Simulation summary

| Crystal | Space group | Functional | Incompressibility [GPa] | measured |
|---|---|---|---|---|
| alpha-terbium | - | PBE | 38 | bulk modulus 38.4 GPa (298 K) |
| triclinic Cd(CH4N2S)2(SCN)2·2H2O | P-1, triclinic | r2SCAN+rVV10 | 18 | - |
| rutile MgF2 | P42/mnm | PBE | 91 | bulk modulus 101.9 GPa (298 K, ultrasonic pulse superposition) |
| trigonal Fe9PtPd2 | P-3m1, trigonal | PBEsol | 198 | - |